Computed values

crystal; space group; system; theory; remark; result
In2ZnTe3Se; P1, no. 1; N(Te), Wyckoff position 1a (0.39, 0.36, 0.73); HSE06 hybrid DFT; further charges may be stable; "(-/0) defect level above the top of the valence band 0.37 eV; (-/0) defect level below the bottom of the conduction band 1.28 eV"
InZnAgSe3; Cm, no. 8; at a temperature of 300 K; r2SCAN+rVV10; -; "lattice thermal conductivity (κ_l) along [100] 1.2 W/(m·K); κ_L along b 1.8 W/(m·K); κ_L,c 1.1 W/(m·K)"
CdZn2S3; Cc; ion: Mn2+, site: Zn; a hybrid's calculation of manganese's light (HSE06 ΔSCF on r2SCAN+U's structure, scaled to measurement); -; E_em(Mn²⁺) 2.112 eV
Ag3As2O8; P2_1/c, no. 14; -; HSE06 hybrid DFT; -; "max abs(m) in Ag atomic spheres 0.51 μ_B; max abs(m) in O atomic spheres 0.12 μ_B"
Ir2FeIn; Fm-3m, no. 225; same cell size and shape as MgFeIr2; HSE06 hybrid DFT; -; magnetic moment 1.19 μ_B/atom
Al2CdSe2S2; C2, no. 5; -; r2SCAN meta-GGA; -; E_f -1.06 eV per atom
Cr4W2V3; P-3m1, no. 164; -; r2SCAN meta-GGA; -; "G 102 GPa; Young's modulus 270 GPa; Poisson coefficient 0.33; density ρ 10.4 g cm⁻³; bulk modulus under hydrostatic loading 259 GPa; universal elastic anisotropy (A_U) 0.65"
Ra4UN4; C2/m; -; r2SCAN+rVV10; -; "monolayer thickness between outermost atomic centers 6.61 Å; basal spacing of the crystal 10.18 Å; shortest interatomic distance between layers 4.93 Å"
Cu2AsS3; Cmc2_1, no. 36; -; r2SCAN meta-GGA; -; "number of 3d electrons per copper atom in filled states 9.6; centre of gravity of the occupied Cu 3d states with respect to the Fermi energy -2.31 eV; number of 4s electrons per arsenic atom in filled states 1.8; centre of gravity of the occupied As 4s states with respect to the Fermi energy -10.85 eV; number of 4p electrons per arsenic atom in filled states 2.8; number of 3p electrons per sulfur atom in filled states 4.7"
SnCu4P10; R3m, no. 160; -; r2SCAN meta-GGA; -; "electron–LO-phonon coupling constant α_e 0.112; electron-polaron binding energy E_b 1.4 meV; effective mass of the electron polaron 0.21 mₑ; Frohlich coupling strength for holes 0.157; hole polaron binding energy 2.0 meV; polaron-renormalised hole mass 0.42 mₑ"
In2GaAlN4; Imm2; -1% biaxial strain in the (001) plane; HSE06 hybrid DFT; -; "longest Al bond length in the first coordination shell 1.924 Å; strain along the (001) plane normal 1.164 %"
MoHfN; P4/nmm, no. 129; -; r2SCAN meta-GGA; -; E_f -1.28 eV per atom